With PET-OMAD-S (machine-learned potential), we obtain for Mg3Au2Zn (Cmmm) a heat of formation of -0.4 eV atom⁻¹. With r2SCAN+rVV10, we obtain for 37.9Al₂O₃–62.1SiO₂ glass (mol%) (remark: a learned potential made the glass) a Cahill-Pohl lower limit to the thermal conductivity at 300 K of 1.2 W m-1 K-1, a Cahill–Pohl κ_min in the high-temperature limit of 1.5 W m-1 K-1, a longitudinal acoustic velocity of 6.62 km s⁻¹ and a transverse sound velocity of 3.83 km s⁻¹. With r2SCAN meta-GGA, we obtain for a (311) slab of cubic iron cobalt arsenide (FeCoAs) (F4̄3m, #216) a γ_surf of 1.6 J/m2. Calculations on Sr2FePtO6 (P21/c) with r2SCAN+U yield a D(EF) with spin-orbit interaction of 0.40 per eV per atom. With r2SCAN+rVV10, we obtain for triclinic C₉H₁₁CdClN₆O (P1̄, #2) a single-crystal elastic constant C11 of 44.9 GPa, a single-crystal elastic constant C12 of 7.6 GPa, a single-crystal elastic constant C13 of 5.4 GPa, a single-crystal elastic constant C22 of 15.4 GPa, a single-crystal elastic constant C23 of 7.7 GPa and a single-crystal elastic constant C33 of 9.4 GPa. With MACE-MPA-0 (machine-learned potential), we obtain for tetragonal Bi1 O1 S2 Sc1 (P4/nmm, #129) (remark: without LO-TO splitting) a maximum zone-center phonon frequency (no LO-TO splitting) of 533 cm⁻¹. Calculations on SnO₂ (100) covered by NdSb (100) with r2SCAN+rVV10 yield a shortest nearest-neighbour distance across the interface of 2.37 angstrom and an interface dipole potential of -1.88 eV. Calculations on tetragonal barium hafnium oxide (Ba₄Hf₃O₁₀) (I4/mmm, #139) with r2SCAN meta-GGA yield a Pugh ratio (K/G) of 1.75, a vl of 5.66 km s⁻¹, a sound velocity vT (shear mode) of 3.23 km s⁻¹, an average speed of sound of 3.59 km s⁻¹, a characteristic Debye temperature Θ of 428 K and a glass limit of κ_lat of 1.1 W m-1 K-1. Calculations on Sc2Zn6Sn3 (P-62m) with r2SCAN meta-GGA (remark: metallic, and in good metals electrons carry most of the heat) yield a Pugh ratio (K/G) of 2.80, a vl of 4.12 km s⁻¹, a sound velocity vT (shear mode) of 2.03 km s⁻¹, an average speed of sound of 2.27 km s⁻¹, a characteristic Debye temperature Θ of 252 K and a glass limit of κ_lat of 0.63 W m-1 K-1. Calculations on orthorhombic C₁₄H₈ClNO₂ (P2₁2₁2₁, #19) (at 4.5 GPa) with HSE06+D3(BJ) (remark: doubtful: the cell isn't fully relaxed) yield a cell volume per atom of 9 Å^3/atom. Experiment gives C14H8ClNO2 (P212121) at ambient pressure a volume of 10.99 Å³/atom (294 K, diffraction). With r2SCAN+U, we obtain for monoclinic strontium nickel ruthenium oxide (Sr₆NiRu₂O₁₂) (C2/m, #12) (at 300 K) an intragranular κ_lat along the a axis (grain size 100 nm) of 2.4 W m-1 K-1, a lattice thermal conductivity along the b axis within a single 100 nm grain of 2.9 W m-1 K-1 and a lattice thermal conductivity along the c axis within a single 100 nm grain of 2.4 W m-1 K-1. With r2SCAN meta-GGA, we obtain for monoclinic As4 Hf2 Ni1 Pd3 Ti1 (Pm, #6) a ρ × λ (worst axis) of 381 ×10⁻¹⁶ Ω m². With HSE06 hybrid DFT, we obtain for an In(Se) center in orthorhombic barium indium selenide (BaIn₂Se₄) (Fddd, #70) (site 32h at 0.02 0.09 0.75) a (2+/3+) level relative to the valence band maximum of 0.79 eV, a (2+/3+) level's depth below the conduction band minimum of 1.88 eV, a (+/2+) level relative to the valence band maximum of 0.83 eV and a (+/2+) level's depth below the conduction band minimum of 1.84 eV. Calculations on triclinic C₂₀H₃₂MnN₆O₁₂ (P1̄, #2) with r2SCAN+rVV10 yield an average Bader volume of N of 12.8 Å³, an average Bader volume of H of 5.3 Å³, an average Bader volume of Mn of 10.6 Å³, an average Bader volume of C of 7.6 Å³ and an average Bader volume of O of 17.0 Å³. With HSE06 hybrid DFT, we obtain for rhombohedral indium arsenide (In₃As₂) (R3̄m, #166) a lowest optical-branch frequency at the BZ center (negative for an imaginary mode) of 53.17 cm⁻¹. Calculations on a Tb(La) center in tetragonal lanthanum palladium oxide (La₂Pd₂O₅) (P4₂/m, #84) (in the growth that favours it most) with r2SCAN with HSE06 band edges yield a formation energy in the 0 charge state with the Fermi level at the valence band maximum of 0.20 eV. Calculations on monoclinic intermetallic La₃Ag₂Au₄ (C2/m, #12) with r2SCAN meta-GGA yield an average Bader volume of La of 22.2 Å³, an average Bader volume of Ag of 22.5 Å³ and an average Bader volume of Au of 26.9 Å³. Calculations on hexagonal yttrium zinc phosphide (YZnP) (P6̄m2, #187) (on the lattice of YCuP) with DFT-LDA yield a mean density of states in a window of roughly ±0.2 eV centred on EF of 0.101 states/eV per atom. With DFT (PBEsol), we obtain for Cu2Co2TeO6 (C2/m) a magnetization M of 0.5 Bohr magnetons per atom. With r2SCAN meta-GGA, we obtain for tetragonal titanium nickel germanide (Ti₅Ni₂Ge) (I4/mcm, #140) an orbital-resolved DOS at EF for Ti 3d (eV⁻¹ per Ti atom) of 1.18, an orbital-resolved DOS at EF for Ni 3d (eV⁻¹ per Ni atom) of 0.42, an orbital-resolved DOS at EF for Ge 4s (eV⁻¹ per Ge atom) of 0.011 and an orbital-resolved DOS at EF for Ge 4p (eV⁻¹ per Ge atom) of 0.11. Calculations on tetragonal strontium magnesium nickel oxide (SrMg₁₄NiO₁₆) (P4/mmm, #123) with r2SCAN+U yield an O c-axis RMS displacement at 298 K of 0.070 angstrom and a √⟨u_⊥c²⟩ of O at 298 K of 0.079 angstrom. With LC-ωPBE, we obtain for Cd3ZnS3Te (R3m) a cell volume per atom of 25 Å^3/atom. Calculations on Rb2CuVSe4 (Fddd) with r2SCAN+rVV10 yield a nearest-neighbour bond length d(V–Se) of 2.30 angstrom, a nearest-neighbour bond length d(Cu–Se) of 2.40 angstrom and a nearest-neighbour bond length d(Rb–Se) of 3.44 angstrom. Calculations on the (001) surface of Ti3V2N4 (C2/m) (12.4 Å film) with r2SCAN meta-GGA yield a γ_surf of 2.7 J/m2.